Simulation summary

crystal; symmetry; system; functional; remark; result; observed
Y₂WRuB₄; P2₁/m; -; r2SCAN; -; formation energy from the elements -0.53 eV atom⁻¹; -
beta-nickel monoaluminide; -; -; LDA; -; volume 11.4 Å^3/atom; volume = 11.96 Å³/atom (diffraction)
Cr3Si-type Nb₃Sb; -; uniaxially strained by -3.6% along [001], zero transverse strain; PBE; doubtful; density of states N(E) averaged over approximately EF ± 0.2 eV 0.464 states/eV per atom; -
ScBeSi₂; I4/mmm; -; r²SCAN with the coupling to phonons; -; γ (r2SCAN) 3.45 mJ/(mol K²); -
Ba₃Dy₄O₉; P6̄2c; -; r2SCAN; 4f moments left out; net spin moment 0.00 μB/atom; -
GeTe; Ibam; sheet, 1 layer; LDA; -; energy of cleavage 0.13 J/m²; -
Ba₂CaPbF₈; P4/mmm; -; r2SCAN; -; "density 5.34 g/cc; E_hull (compound itself excluded from the hull) 36 meV per atom; cohesion energy 5.09 eV atom⁻¹"; -
RaAsS₃; P2₁/c; -; r²SCAN+rVV10; -; "density 4.65 g/cc; E_hull (compound itself excluded from the hull) 1 meV per atom; cohesion energy 3.94 eV atom⁻¹"; -